| Crystal | Space group | Case | Method | Remark | Result | experiment |
|---|---|---|---|---|---|---|
| germanium diselenide | - | atomically thin sheet, bilayer, one layer rotated by 180°, Se over deeper-lying Se | LDA (VWN)+SOC | - | DOS near EF (about ±0.2 eV) 0.310 states/eV per atom | - |
| titanium carbide Ti7C | R3m | - | PBEsol | - | intrinsic resistivity at 300 K 69.6 μΩ cm | - |
| UO3 | P2/m | - | r2SCAN+rVV10 | - | magnetic moment per atom 0.00 μ_B/atom | - |
| titanium niobium carbide TiNbC | P3m1 | - | PET-OMat-S (machine-learned potential) | doubtful: the cell is unstable against strain in DFT | single-crystal elastic constant C44 33.44 GPa; νH 0.342; isotropic aggregate VP 6.294 km/s; speed of sound (shear waves, polycrystal) 3.084 km/s; Debye temperature from elastic constants 430.4 K | - |
| ytterbium beryllium silicide YbBeSi | P63/mmc | - | r2SCAN | - | theoretical density 6.63 g/cm3; energy relative to the most stable decomposition products 3 meV/atom; cohesive energy of the solid 4.02 eV per atom; electronic DOS g(EF) 1.44 per eV per atom | - |
| zinc-blende boron arsenide | - | (110) biaxial strain, ε∥ = +2.4%, ε⊥ = 0 | PBEsol | - | E_strained − E_unstrained 17.15 meV/atom; average in-plane stress (tensile positive) 8.056 GPa | - |
| gallium aluminum nitride GaAlN2 | R3m | under 4.5 GPa | PBEsol | - | cell volume per atom 10.7 A^3/atom | - |
| As3OS5I | P-1 | - | r2SCAN+D4 | - | theoretical density 3.15 g/cm3; energy relative to the most stable decomposition products 119 meV/atom | - |
| TiSiC2 | R3m | - | SevenNet-0 (machine-learned potential) | doubtful: it relaxed to a cell whose proportions differ from the given one's by over 8% | minimum optical phonon frequency ω_min at the Γ point (imaginary modes negative) 43.60 cm^-1 | - |
| thallium yttrium sulfide TlYS2 | R-3m | - | HSE06@PBE | - | calculated smallest valence-to-conduction band gap at the same k-point 3.311 eV | - |
| indium gallium selenide InGaSe2 | P-3m1 | atomically thin sheet, 1L nanosheet | PET-OMat-S+D3(BJ) (machine-learned potential) | - | energy of cleavage 0.30 J m⁻² | - |
| zinc-blende CdSe | F-43m | at 4.5 GPa | r2SCAN | - | cell volume per atom 26.7 A^3/atom | CdSe (P63mc) at ambient pressure: volume 28.05 Å³/atom (diffraction) |